Computed values

When GaRuCoTa [F-43m] is calculated with r²SCAN, the average volume per atom is 14 A^3/atom.
We ran r²SCAN on MoTi2Mg [P4/mmm] and found that its Im ε_inter at ħω = 0.5 eV is 67, its Im ε_inter at ħω = 0.75 eV is 21, its Im ε_inter at ħω = 1 eV is 27, its Im ε_inter at ħω = 1.25 eV is 40, its Im ε_inter at ħω = 1.5 eV is 32 and its Im ε_inter at ħω = 2 eV is 22.
When Cs2SnN6H12 [P-3] is calculated with r²SCAN + SOC, the SOC-induced valence-band spin splitting is 0.00 meV, the valence-band linear Rashba/Dresselhaus spin-splitting coefficient is 0.00 eV Å, the spin-splitting energy ΔE (CB) is 0.00 meV and the coefficient α of the linear-in-k spin splitting in the conduction band is 0.00 eV Å.
We ran derived from diffusion Monte Carlo on cohesion (with LDA's fixed nodes) and from the RPA on formation and cohesion (on r²SCAN's orbitals) on sodalite-type C4A3 and found that its cohesive-energy deficit in the random-phase approximation (RPA) is 0.32 eV per atom.
When holes in CdTe [P6422] is calculated with r²SCAN + SOC (remark: The undoped crystal's own electrons and holes change the coefficient by 10 μV/K or more up to 10¹⁹ per cm³ at 900 K, and the second set's often at heavier doping and lower temperature too. Those values hang on the gap, and on giving electrons and holes the same relaxation time. r2SCAN usually makes a gap too narrow. HSE06 gives these bands a gap of 0.81 eV), the thermopower at 300 K for a doping level of 1e+18 cm⁻³ is 478 uV/K, the thermopower at 300 K for a doping level of 1e+19 cm⁻³ is 286 uV/K, the thermopower at 300 K for a doping level of 1e+20 cm⁻³ is 108 uV/K and the thermopower at 300 K for a doping level of 1e+21 cm⁻³ is 19 uV/K.
When Be2BaAs2 [I4/mmm] is calculated with r²SCAN shifted to the HSE06 gap, the n_∞ is 3.21, the electronic contribution to the dielectric constant is 10.3, the n at 589 nm is 3.29, the optical birefringence (λ → ∞) is 0.195, the birefringence at 589 nm is 0.338 and the direct absorption onset at α = 1 μm⁻¹ is 0.81 eV.
When Zn9Pd2Ni [P-1] is calculated with r²SCAN, the V_zz at the Ni nucleus is -3.02 ×10²¹ V/m², the electric field gradient asymmetry η at the nickel nucleus is 0.23, the absolute value of the nuclear quadrupole coupling constant of nickel is 11.8 MHz, the position of the highest-frequency peak in the nickel NQR spectrum is 5.96 MHz, the V_zz at the Pd nucleus is -3.88 ×10²¹ V/m² and the electric field gradient asymmetry η at the palladium nucleus is 0.56.
We ran r²SCAN+U on MgFeSi2O6 [C2/c] and found that its 3d-projected electron count per Fe site in the occupied bands is 6.2, its centroid of the occupied Fe 3d PDOS (E_VBM = 0) is -3.34 eV, its 3p-projected electron count per Si site in the occupied bands is 0.9, its centroid of the occupied Si 3p PDOS (E_VBM = 0) is -6.71 eV, its 2p-projected electron count per O site in the occupied bands is 5.2 and its centroid of the occupied O 2p PDOS (E_VBM = 0) is -4.97 eV.
We ran r²SCAN+rVV10 on monoclinic lutetium niobate (010) with a tetragonal Nb5Te4(100) overlayer (remark: this method failed a lab check: work of separation) and found that its work per unit area to separate the interface into two free surfaces is 0.25 J/m2.
We ran r²SCAN on AlGa4Ni3La2 [P-4m2] and found that its partial DOS of La 5d states at E_F per eV and La atom is 0.76, its partial DOS of La 4f states at E_F per eV and La atom is 0.076, its partial DOS of Ni 3d states at E_F per eV and Ni atom is 0.61, its partial DOS of Ga 4s states at E_F per eV and Ga atom is 0.030, its partial DOS of Ga 4p states at E_F per eV and Ga atom is 0.53 and its partial DOS of Al 3p states at E_F per eV and Al atom is 0.24.
We ran r²SCAN on RuNiLa2B2N2 [P-4m2] and found that its average Bader volume of La is 18.8 Å3, its average Bader volume of Ni is 12.1 Å3, its average Bader volume of Ru is 16.2 Å3, its average Bader volume of B is 6.3 Å3 and its average Bader volume of N is 14.6 Å3.
When PbBi7Ru4 [Cm] is calculated with PET-MAD-S 1.6 (machine-learned potential), the G_H is 56.94 GPa, the aggregate Young's modulus Y (VRH) is 142.8 GPa, the ω_max(Γ) of the simulation cell is 209.2 cm^-1, the Voigt-Reuss-Hill Poisson ratio ν_VRH is 0.254, the longitudinal acoustic velocity (polycrystalline average) is 3.801 km s⁻¹ and the transverse elastic wave velocity in the polycrystal is 2.183 km s⁻¹.
We ran r²SCAN on KZn4(BO3)3 [P2/c] and found that its energy above the convex hull is 14 meV per atom, its cohesive energy (E_coh) is 5.12 eV per atom and its theoretical density is 3.69 g/cm³.
When VCrO3 [P-1] is calculated with r²SCAN+U, the m_e* (17° from [100]) is 5.7 mₑ and the electron effective mass along [1−11] is 7.2 mₑ.
We ran HSE06 on Ru3Ti2Sb2 [R3m] and found that its average volume per atom is 17 A^3/atom.
We ran r²SCAN+rVV10 on Zr2MnK2Se6 [C2/m] and found that its Curie-Weiss temperature θ_CW is -19 K.
When the Si0.0625Ge0.9375/Si0.53125Ge0.375Sn0.09375 heterojunction, pseudomorphic on Ge(001) is calculated with HSE06 + SOC, the hole barrier from the first layer into the second layer is 0.233 eV, the computed energy gap of the first layer is 0.760 eV and the computed energy gap of the second layer is 0.744 eV.
When La4Zn2In [R-3m] is calculated with HSE06, the average volume per atom is 30 A^3/atom.
When a random substitutional alloy of Ga0.733Ru0.267P [F-43m] is calculated with r²SCAN, the average volume per atom is 20 A^3/atom.
We ran MS1 on Mg5Se2Te3 [R3m] and found that its computed E_gap is 2.5 eV.
When CoBaSb2 [Cmcm] is calculated with r²SCAN + SOC, the anisotropy constant K is 0.50 MJ/m³ and the magnetocrystalline anisotropy energy is 0.32 meV per magnetic atom.
We ran r²SCAN+rVV10 on UI3Br [Cmcm] and found that its energy above the convex hull is 23 meV per atom, its cohesive energy (E_coh) is 3.54 eV per atom, its theoretical density is 5.35 g/cm³ and its energy of formation including the spin-orbit interaction is -1.163 eV per atom. As measured, UI3Br (phase not stated) has a formation enthalpy of -589.6 kJ/mol (single crystal, 298 K).
When cubic titanium nitride (100) with a monoclinic Ni3Sn4(001) overlayer is calculated with r²SCAN+rVV10, the work per unit area to separate the interface into two free surfaces is 1.46 J/m2, the minimum distance across the interface d_min is 1.97 Å and the CPD is 1.63 eV.
When PdBa2O3 [Immm] is calculated with r²SCAN, the lattice parameter a is 3.844 Å, the lattice constant b is 4.104 Å, the c is 13.31 Å, the theoretical density is 6.784 g/cm³, the mean distance to the closest neighbouring atom is 2.257 Å and the average distance from Ba to its 7 nearest neighbors is 2.768 Å. As measured, it has a = 3.836, b = 4.08, c = 13.335 Å (diffraction, on the paper's own axes).
We ran r²SCAN on discandium carbide (Sc2C) [Fd-3m] and found that its average Bader volume of Sc is 13.6 Å3 and its average Bader volume of C is 18.9 Å3.
When CaBi2O4 [Fdd2] is calculated with r²SCAN (remark: has imaginary modes; without LO-TO splitting), the highest optical phonon frequency at Γ is 558 cm^-1.
When GaTlAg2SSe3 [P1] is calculated with LDA, the computed E_gap is 0.0 eV.
We ran r²SCAN on Zn2MgTeO6 [C2/c] (at a temperature of 300 K) and found that its upper cut-off frequency enclosing 50% of the integrated spectral thermal conductivity κ(ω) for 100 nm grains is 62 cm^-1 and its upper cut-off frequency enclosing 90% of the integrated spectral thermal conductivity κ(ω) for 100 nm grains is 214 cm^-1.
When Ni2Pt2CoFe3 [Pmmm] (ε_[100] = +0.75%, uniaxial) is calculated with GGA-PBEsol, the DOS within ~0.2 eV of E_F is 0.772 states/eV per atom, the spin polarization around the Fermi energy is -40.20 %, the largest single-site spin moment (m_max) is 2.793 Bohr magnetons, the strain energy is 0.365 meV per atom and the uniaxial stress σ (positive in tension) is 1.426 GPa.
When Ag2RbSbS4 [P3_221] (after r2SCAN+rVV10 structural relaxation) is calculated with HLE17, the computed E_gap is 1.2 eV.
When CdPtVLi [F-43m] is calculated with HSE06, the theoretical density is 10.21 g/cm³, the mean distance to the closest neighbouring atom is 2.682 Å, the lattice parameter a is 6.194 Å and the mean Cd-site bond distance (CN = 8) is 2.682 Å.
We ran r²SCAN on RuPdO4 [P2_1/c] and found that its K/μ is 2.23, its v_l is 7.07 km s⁻¹, its speed of sound (transverse waves) is 3.75 km s⁻¹, its average sound velocity is 4.19 km s⁻¹, its T_Debye is 568 K and its minimum lattice thermal conductivity κ_min is 1.7 W/m·K.